Calculated properties

K1 O6 Sr1 W1 Y1 (F4̄3m, cubic) by r2SCAN -> energy above hull 28 meV/atom, cohesive energy 6.14 eV/atom, density 5.81 g/cm³, formation energy with spin-orbit coupling -2.953 eV/atom
Cs2 F12 Na1 V3 (R3̄, rhombohedral) by r²SCAN+U -> energy above hull 6 meV/atom, density 3.77 g/cm³
F6 Li1 Mg1 Tl1 (P4₂nm, tetragonal) by r2SCAN -> energy above hull 31 meV/atom, cohesive energy 4.05 eV/atom, density 5.26 g/cm³, formation energy with spin-orbit coupling -2.852 eV/atom
LaYAc2O6 (P21/c) by r2SCAN -> energy above hull 41 meV/atom, cohesive energy 6.87 eV/atom, density 7.57 g/cm³, formation energy with spin-orbit coupling -3.651 eV/atom
Ce1 Cl18 Nb6 (R3̄, rhombohedral) by r²SCAN+U -> energy above hull 0.0 meV/atom, density 3.28 g/cm³
Br1 Cl1 H2 Rb4 (P2/m, monoclinic) by r²SCAN+rVV10 -> energy above hull 20 meV/atom, cohesive energy 2.53 eV/atom, density 2.97 g/cm³
K2 Np1 O6 Pu1 (Fm3̄m, cubic) by r2SCAN -> energy above hull 48 meV/atom, cohesive energy 5.57 eV/atom, density 6.94 g/cm³, formation energy with spin-orbit coupling -2.978 eV/atom
Au1 Lu3 O6 (P1̄, triclinic) by r2SCAN -> energy above hull 0.0 meV/atom, cohesive energy 6.32 eV/atom, density 10.56 g/cm³, formation energy with spin-orbit coupling -2.977 eV/atom
lithium tantalate (R3m, rhombohedral) by r2SCAN -> energy above hull 105 meV/atom, cohesive energy 6.45 eV/atom, density 6.38 g/cm³, formation energy with spin-orbit coupling -2.838 eV/atom [experiment: LiTaO3 (rhombohedral, R3c): formation enthalpy -1416 kJ/mol (powder, 298 K, oxide melt solution calorimetry with thermochemical cycle); LiTaO3 (trigonal, R3c): density 7.454 g/cm³ (298 K, X-ray density)]
H1 K2 P1 Zn1 (P2₁/m, monoclinic) by r2SCAN -> energy above hull 28 meV/atom, cohesive energy 2.23 eV/atom, density 2.40 g/cm³
Ba2GdTaO6 (C2/m) by r2SCAN -> energy above hull 0.0 meV/atom, cohesive energy 6.74 eV/atom, density 7.65 g/cm³, formation energy with spin-orbit coupling -3.425 eV/atom
Ca1 Cs1 O9 P3 (Pnma, orthorhombic) by r2SCAN -> energy above hull 0.0 meV/atom, cohesive energy 5.39 eV/atom, density 2.83 g/cm³